First-principles data

- bismuth sulfobromide (BiSBr) (#62): PBE+D3 theoretical minimum direct band gap 1.55 eV; vs expt.: BiSBr (Pnma): smallest direct gap = 2.03 eV (film, photothermal deflection spectroscopy)
- CsNb2O5(OH) (#9): r2SCAN density 4.60 g cm⁻³, energy relative to the most stable decomposition products 8 meV/atom, energy of cohesion 5.86 eV atom⁻¹
- Pd3Sc2Te3 (#44): r²SCAN+rVV10 magnetic moment per atom 0.00 μ_B/atom
- thallium dilead pentabromide (TlPb2Br5) (#140): HSE06 theoretical minimum direct band gap 3.77 eV
- HfOS (P4/nmm): r2SCAN atomic volume 13.5 Å3/atom
- HfTaFe4 (#186): r2SCAN magnetic moment per atom 1.29 μ_B/atom
- NiMn2ReO6 (R3): r²SCAN+U formation energy per atom -1.75 eV atom⁻¹
- B2 PdCu (Pm-3m), +2.4% biaxial strain in the (001) plane: PBEsol (remark: doubtful) average DOS within approximately ±0.2 eV of the Fermi level 0.739 states/eV per atom
- BaCu2Sn2 (I4/mmm): r2SCAN atomic volume 23.9 Å3/atom
- Cd3HgZn2Se6 (#156), +0.75% (0001) biaxial strain: PBE E(ε) − E(0) 0.661 meV/atom, average in-plane normal stress (+ tensile, − compressive) 0.591 GPa
- body-centered tetragonal indium: PBE average DOS within approximately ±0.2 eV of the Fermi level 0.469 states/eV per atom, Fermi-surface average of v_F 14.35 10⁵ m/s
- FeB2O4 (I-42d): r²SCAN+U bulk modulus B_0 178 GPa
- Ir2Se2BrCl (Pmm2): r²SCAN+rVV10 density 8.22 g cm⁻³, energy of cohesion 4.32 eV atom⁻¹
- Bi2MnO4 (#4): r²SCAN+rVV10 density 7.60 g cm⁻³, energy of cohesion 4.27 eV atom⁻¹
- Ag(BF4)F (#82): r2SCAN site magnetic moment (max.) 0.38 Bohr magnetons, μ_0M_s 0.00 T, energy by which FM order is favored over the best competing order -41 meV per magnetic atom
- YAl3O6 (#8): PBE atomic volume 11.3 Å3/atom
- Fe2SeS3 (#6): the RPA on the volume (on PBEsol's orbitals) volume in the random-phase approximation 14.36 Å3/atom
- TaRuN (#129): PET-OMat-S (machine-learned potential) lowest zone-center optical phonon frequency (negative if imaginary) 70.20 1/cm
- ZIF(Mg) with Cl at ligand site 2 and F at sites 4 and 5: the DFT code (rVV10) ε(0) 2.07, density 1.17 g cm⁻³, maximum inscribed sphere diameter 10.3 Å
- Na2Mn5Cl12 (#10): r²SCAN+U+rVV10 density 2.78 g cm⁻³, energy relative to the most stable decomposition products 11 meV/atom
- Na (C2/m): EAM (force field) (remark: doubtful: it relaxed to a cell whose proportions differ from the given one's by over 8%) atomic volume 41.2 Å3/atom; vs expt.: Na (Im-3m): volume = 37.98 Å³/atom (78 K, diffraction)
- LiMnVF6 (#102): PBE site magnetic moment (max.) 4.15 Bohr magnetons, μ_0M_s 0.32 T, energy by which FM order is favored over the best competing order -23 meV per magnetic atom
- CuWMoAl (#216): PBEsol average DOS within approximately ±0.2 eV of the Fermi level 0.556 states/eV per atom, Fermi-surface average of v_F 5.137 10⁵ m/s, G_Hill 45.07 GPa, aggregate Young's modulus Y (VRH) 126.1 GPa, elastic stiffness coefficient c11 224.3 GPa, elastic stiffness coefficient c12 201.1 GPa
- La2Th (#164): linear response in PBEsol electron-phonon coupling strength 1.68